Within r²SCAN, CaMgSi2 (calcium magnesium silicide) [Pnma] is found to have a lightness in the CIE L*a*b* color space of 70, a CIE a* of 1, a CIELAB b* of -5 and a CIE 1976 a,b chroma of 5. HfTiAu6 intermetallic [C2/m] was studied in r²SCAN, where its occupation n_5d per Hf atom equals 3.1, its hafnium 5d band centre (filled states only, Fermi level at zero) equals -3.32 eV, its occupation n_3d per Ti atom equals 2.9, its titanium 3d band centre (filled states only, Fermi level at zero) equals -1.91 eV, its occupation n_5d per Au atom equals 9.6 and its gold 5d band centre (filled states only, Fermi level at zero) equals -5.02 eV. In2Al2N3As [Pmm2] was studied in r²SCAN, where its minimum optical phonon frequency ω_min at the Γ point (imaginary modes negative) equals 73.51 1/cm. Within DD-RSH-CAM, a lithium dopant on a magnesium site in Mg2GaPN4 [Pmn2_1] (remark: further charges may be stable) is found to have a transition level ε(0/−) measured from the VBM of 1.36 eV and a transition level ε(0/−) measured down from the CBM of 3.55 eV. Within r²SCAN, Zr3SnO4F6 [Fm-3m] is found to have a bandgap pressure coefficient α_P of -29.4 meV/GPa, a computed band-gap deformation potential dE_g/d ln V of 5.11 eV, a computed volume deformation potential of the minimum direct band gap of 5.04 eV and a bulk modulus B of 174 GPa. Within r²SCAN, P on Sc's site in amorphous Sc2O3 (mean over sites) (remark: the same calculation in HSE06 failed its lab check; a learned potential made the glass) is found to have a transition level ε(2+/+) measured from the VBM of 3.75 eV, a transition level ε(+/0) measured from the VBM of 1.99 eV, a transition level ε(0/−) measured from the VBM of 3.95 eV and a transition level ε(2+/0) measured from the VBM of 2.87 eV. YbAuSb (ytterbium gold antimonide) [P6_3mc] was studied in r²SCAN, where its first moment of the normalized phonon density of states equals 86 1/cm, its Debye temperature from the mean phonon frequency equals 164 K, its widest phononic band gap equals 13 1/cm, its E_ZPE equals 15.9 meV/atom and its c_v at 298 K equals 0.150 J/g·K. Measurements on Ge0.875Sn0.125 (alloy, Fd-3m) find a thermal conductivity of 5.2 W/(m K) (film, 700 nm, 295 K, Raman thermometry). Within r²SCAN, SnGe7 [P-43m] (at 300 K) is found to have a lattice contribution to the thermal conductivity of 36 W/(m K), a k_L (no isotope scattering) of 39 W/(m K), a lattice thermal conductivity at a grain size of 100 nm of 12 W/(m K), a lattice thermal diffusivity of 22 mm²/s, a C_V of 1.59 MJ/(m³ K) and a heat-capacity-weighted anharmonic phonon linewidth as a percentage of frequency of 0.47. Ti4TaV3C4 (titanium tantalum vanadium carbide) [R3m] was studied in r²SCAN, where its enthalpy of formation equals -0.6 eV/atom. Within r²SCAN, the (001) surface of CaGeO3 wollastonite [P-1] (ending in O over Ca and GeO) is found to have an out-of-plane displacement of outer oxygen atoms (positive away from the slab centre) of -0.18 angstrom. epsilon-Mg2(PO4)(OH) was studied in HSE06, where its computed smallest direct gap equals 7.02 eV and its computed fundamental gap including spin–orbit effects equals 7.02 eV. Within r2SCAN+rVV10, Ga(010) deposited on TaN-terminated ε-TaN-structured TaN(11−21) is found to have a separation work of 2.33 J/m2, an adhesion energy W_ad (capped at twice the metal's surface energy) of 2.33 J/m2 and an interfacial separation of 1.85 angstrom. Within r²SCAN, RbLiTiS3 (rubidium lithium titanium sulfide) [C2/c] is found to have a Bader volume averaged over Rb sites of 26.8 Å³, a Bader volume averaged over Li sites of 3.8 Å³, a Bader volume averaged over Ti sites of 9.6 Å³ and a Bader volume averaged over S sites of 32.7 Å³. Within r2SCAN+rVV10, Na2CrHf2Te6 [C2/m] is found to have a shortest Cr–Te bond length of 2.80 angstrom, a shortest Hf–Te bond length of 2.86 angstrom and a shortest Na–Te bond length of 3.16 angstrom. SrCdNBr [R-3m] was studied in DD-PBE0, where its computed energy gap equals 2.2 eV. Within HSE06, a tin dopant on an indium site in In7GaP8 (indium gallium phosphide) [F-43m] (site 4a: 0 0 0) is found to have a transition level ε(+/0) measured from the VBM of 1.41 eV and a transition level ε(+/0) measured down from the CBM of 0.00 eV. Within r²SCAN, Cu2HfTe3 (copper hafnium telluride) [C2/m] is found to have an occupation n_3d per Cu atom of 9.8, a mean energy of the filled copper 3d states measured from the valence band edge of -2.96 eV, an occupation n_5d per Hf atom of 3.0, an occupation n_5s per Te atom of 1.8, a mean energy of the filled tellurium 5s states measured from the valence band edge of -11.77 eV and an occupation n_5p per Te atom of 4.5. Within HSE06 + SOC, holes in the valence band of LaTiAsO2 [Cmcm] is found to have a thermopower S with 1e+18 carriers/cm³ at room temperature of -1 uV/K, a thermopower S with 1e+19 carriers/cm³ at room temperature of 139 uV/K and a thermopower S with 1e+20 carriers/cm³ at room temperature of 44 uV/K. Within r²SCAN, Ta4Al5 [I4/mmm] is found to have a lattice parameter along the a axis of 8.823 angstrom and a cell length c of 3.776 angstrom. Within r²SCAN, Rh2MnGa intermetallic [P4/mmm] is found to have a PDOS(E_F) of rhodium 4d orbitals per eV per atom of Rh of 0.48, a PDOS(E_F) of manganese 3d orbitals per eV per atom of Mn of 0.31, a PDOS(E_F) of gallium 4s orbitals per eV per atom of Ga of 0.036 and a PDOS(E_F) of gallium 4p orbitals per eV per atom of Ga of 0.10. Within r2SCAN+rVV10, beta-GaS [P63/mmc] (at 600 K) is found to have a lattice contribution to the thermal conductivity of 12 W/(m K), a k_L (no isotope scattering) of 12 W/(m K), a lattice thermal conductivity at a grain size of 100 nm of 7.1 W/(m K), a lattice thermal diffusivity of 6.2 mm²/s, a C_V of 1.87 MJ/(m³ K) and a heat-capacity-weighted anharmonic phonon linewidth as a percentage of frequency of 1.3. N vacancy in ZnC6H2O4N2·2H2O [P-1] was studied in DD-RSH-CAM (remark: further charges may be stable), where its transition level ε(0/−) measured from the VBM equals 3.93 eV and its transition level ε(0/−) measured down from the CBM equals 1.86 eV. Within r²SCAN, YScSeS [R3m] is found to have a V_zz at the Y nucleus of -0.97 ×10²¹ V/m², a η_Q(Y) of 0.00, a V_zz at the Sc nucleus of -0.24 ×10²¹ V/m², a η_Q(Sc) of 0.00, a magnitude of C_Q(Sc) of 1.27 MHz and a highest Sc NQR frequency of 0.273 MHz. Within r²SCAN, La3Ta3N8 (lanthanum tantalum nitride) [Pc] is found to have a mean atomic volume of 14 Å³ per atom.